{"compound": "K₃SbS₃", "space_group": "P2₁3", "method": "r2SCAN+rVV10", "ΔEf [eV/atom]": -1.17}
{"compound": "Sr₈CdMn₃Ge₈O₄S₂₄", "space_group": "I-4", "method": "r²SCAN", "ΔEf [eV/atom]": -1.45}
{"compound": "Cr3Si-type Nb₃Al", "measured": "formation enthalpy = -77 kJ/mol (powder, 298 K, Knudsen effusion vapour pressure)", "method": "r2SCAN+D4", "ΔEf [eV/atom]": -0.22}
{"compound": "GaAlAsN", "space_group": "R3m", "method": "r²SCAN", "ΔEf [eV/atom]": -0.41}
{"compound": "Ba4CrSn3O12", "space_group": "Im-3m", "method": "r2SCAN+U", "ΔEf [eV/atom]": -2.53}
{"compound": "ZnHfN₂", "space_group": "I-42d", "method": "LAK", "remark": "doubtful: it includes the strain energy of another functional's geometry", "ΔEf [eV/atom]": -1.16}
{"compound": "V₁₂AlSb₃", "space_group": "Pmmm", "method": "r²SCAN", "ΔEf [eV/atom]": -0.25}
{"compound": "CaPbSe₂", "space_group": "P4/mmm", "method": "r2SCAN+rVV10", "ΔEf [eV/atom]": -1.49}
{"compound": "ZrNbMoIr", "space_group": "F-43m", "method": "PET-OMat-S (machine-learned potential)", "ΔEf [eV/atom]": -0.43}
{"compound": "Ga2SeS", "space_group": "R3m", "method": "r²SCAN", "ΔEf [eV/atom]": -0.72}
{"compound": "ordered Ba₀.₅Ca₁.₅AuO₂Cl", "space_group": "Pm", "method": "HSE06", "ΔEf [eV/atom]": -2.16}
{"compound": "AuHg₂", "space_group": "P6₃/mmc", "method": "r2SCAN+rVV10", "ΔEf [eV/atom]": 0.09}